DFT results

InScN2 (P3m1) by hybrid DFT (HSE06) => volume per atom 14.0 Å³/atom
Mg₄NaP₃ (R3̄m, No. 166) by DFT (r2SCAN) => volume per atom 21.4 Å³/atom
CdGaSbTe (R3m, No. 160) by PET-OMAD-S (machine-learned potential) => volume per atom 31.2 Å³/atom
Br₅InK₂ (C2, No. 5) by MACE-MPA-0 (machine-learned potential) => volume per atom 42.1 Å³/atom
C6H3I3 (P212121) by r²SCAN+rVV10 => volume per atom 18.3 Å³/atom [measured: volume 18.62 Å³/atom (161 K, diffraction)]
Cu₂PbSe₂SiTe₂ (C2, No. 5) by hybrid DFT (HSE06) => volume per atom 26.5 Å³/atom
WO2 (Fm-3m) by PET-MAD-S 1.6 (machine-learned potential) => volume per atom 9.6 Å³/atom [measured: WO2 (P21/c): volume 11.09 Å³/atom (diffraction)]
CdSiAs2 (Pna21) by DFT (r2SCAN) => volume per atom 24.0 Å³/atom
Ti4W5 (P-3m1), -1% biaxial strain in the (10-10) plane by HSE03 => volume per atom 15.8 Å³/atom
MgTiNi (P4/nmm) by DFT (r2SCAN) => volume per atom 15.7 Å³/atom
AlIn₅P₆ (Pm, No. 6) by PET-MAD-S 1.6 (machine-learned potential) => volume per atom 24.8 Å³/atom
LiS₃SbSr (P2₁/c, No. 14) by DFT (r2SCAN) => volume per atom 24.7 Å³/atom [measured: volume 24.18 Å³/atom (296 K, diffraction)]
Cu2MnGeS4 (I-42m), -1% biaxial strain in the (001) plane by DFT-PBEsol => volume per atom 18.4 Å³/atom
LaCu2O4 (C2/c) by DFT (r2SCAN) => volume per atom 12.0 Å³/atom
BaPdRuSi₂ (I4̄m2, No. 119) by rSCAN => volume per atom 20.9 Å³/atom
HfO₆Sn₂Zr (R3m, No. 160) by r²SCAN+rVV10 => volume per atom 14.4 Å³/atom
Cr3CoIr4 (I4/mmm) by DFT (r2SCAN) => volume per atom 13.3 Å³/atom
Cu₃MnTi₄ (P4/mmm, No. 123) by DFT (LDA) (remark: doubtful) => volume per atom 13.2 Å³/atom
Bi₂O₃ (bismuth oxide) (C2/c, No. 15) by r²SCAN+rVV10 => volume per atom 17.2 Å³/atom [measured: Bi2O3 (P-421c): volume 16.91 Å³/atom (diffraction)]
Cr₂Na₃S₆Ti (C2/m, No. 12) by DFT (r2SCAN) => volume per atom 18.1 Å³/atom
spinel MnSc₂Se₄ by r²SCAN+rVV10 => volume per atom 24.2 Å³/atom
AsBiSr₄ (Cmcm, No. 63) by PBEsol0 => volume per atom 35.0 Å³/atom
As₃Ga₆InN₄ (R3m, No. 160), (0001)-plane biaxial strain: +0.5% by DFT-PBEsol => volume per atom 16.5 Å³/atom
CeK₂Pu₂S₆ (C2/m, No. 12) by r²SCAN+rVV10 => volume per atom 29.1 Å³/atom
CrNbO4 (I41md) by r²SCAN+U => volume per atom 10.9 Å³/atom
Ag₂GeMgSr (Imm2, No. 44) by DFT (r2SCAN) => volume per atom 23.1 Å³/atom
ScAuGe (P63mc) by DFT (LDA) => volume per atom 17.7 Å³/atom [measured: volume 18.34 Å³/atom (diffraction)]
Ni₄P₂Sc (P4₂/mnm, No. 136) by DFT (r2SCAN) => volume per atom 12.0 Å³/atom
LuO₄Sb (Pnnm, No. 58), nonmagnetic calculation by DFT (r2SCAN) => volume per atom 13.4 Å³/atom
MoNd₂O₁₄Te₄ (P1̄, No. 2) by r²SCAN+rVV10 => volume per atom 15.6 Å³/atom [measured: volume 15.83 Å³/atom (293 K, diffraction)]
AsFrZn (P6̄m2, No. 187) by hybrid DFT (HSE06) => volume per atom 32.2 Å³/atom
In4AlN4Sb (Imm2) by GAM => volume per atom 19.7 Å³/atom